The (001) face of orthorhombic Y2Ge3 [Immm] (8.3-Å-thick slab) was studied in HSE06, where its calculated bandgap equals 0.00 eV.
Within TASK, trigonal HgZn5Se6 [P3m1] is found to have a calculated bandgap of 1.57 eV.
Within AM05, tetragonal Fe5Si [P4/mmm] is found to have a calculated bandgap of 0.00 eV.
Within PBEsol, tetragonal Hf2ZrSiO8 [P-42m] is found to have a calculated bandgap of 3.89 eV.
tetragonal carbon dioxide (CO2) [P42/mnm] was studied in LDA, where its calculated bandgap equals 6.34 eV.
Within mBEEF, monoclinic scandium niobate (ScNbO4) [C2/m] is found to have a calculated bandgap of 3.73 eV. Experimentally, ScNbO4 (monoclinic wolframite-type, P2/c) has a band gap of 4.8 eV (powder, UV-vis diffuse reflectance).
half-Heusler TiPtGe [F-43m] (+1% uniaxial strain along [111]) was studied in SCAN, where its calculated bandgap equals 1.13 eV.
Within HSE06, hexagonal Rb3Al2H9 [P63/mmc] is found to have a calculated bandgap of 4.19 eV.
Within r²SCAN, orthorhombic Ag2PdSn [Amm2] (at the lattice parameters of Ag2InSn) is found to have a calculated bandgap of 0.00 eV.
monoclinic KPrSiS4 [P21] was studied in HSE06 (remark: 4f levels left out), where its calculated bandgap equals 3.55 eV.
monoclinic ordered Sn0.5Ge0.5S [P21/c] (2/2 superlattice) was studied in rev-vdW-DF2, where its calculated bandgap equals 1.02 eV.
Within HSE06, a random substitutional alloy of Cu2HgGe0.4Sn0.6S4 [I-42m] is found to have a calculated bandgap of 0.84 eV.
trigonal Pb3Zn3Se5Te [P3m1] was studied in HSE06, where its calculated bandgap equals 0.84 eV.
hexagonal Ti6Ga2As [P-62m] was studied in AM05, where its calculated bandgap equals 0.00 eV.
tetragonal Rb2WI6 [I4/m] was studied in r²SCAN+U+rVV10, where its calculated bandgap equals 1.10 eV.
Y3IrPd2Sn3 [P-62m] was studied in HSE06, where its calculated bandgap equals 0.00 eV.